Simulation summary

Task: estimate the an estimate of Ce³⁺'s light (r2SCAN+U ΔSCF and a learned potential's force constants) result for melilite-type Sr2MgSi2O7.
Answer: estimated Stokes shift of Ce³⁺ 0.19 eV and estimated width of each of Ce³⁺'s two emission bands at 300 K 178 meV

Q: What does an estimate of Ce³⁺'s light (r2SCAN+U ΔSCF and a learned potential's force constants) give for LaMgBePN4 (P1, no. 1)?
A: The estimated Stokes shift of Ce³⁺ is 0.33 eV and the estimated width of each of Ce³⁺'s two emission bands at 300 K is 246 meV.

Q: What does an estimate of Ce³⁺'s light (PBEsol ΔSCF and a learned potential's force constants) give for Gd2ZrO5 (Pnma, no. 62)?
A: The estimated Stokes shift of Ce³⁺ is 0.47 eV and the estimated width of each of Ce³⁺'s two emission bands at 300 K is 292 meV.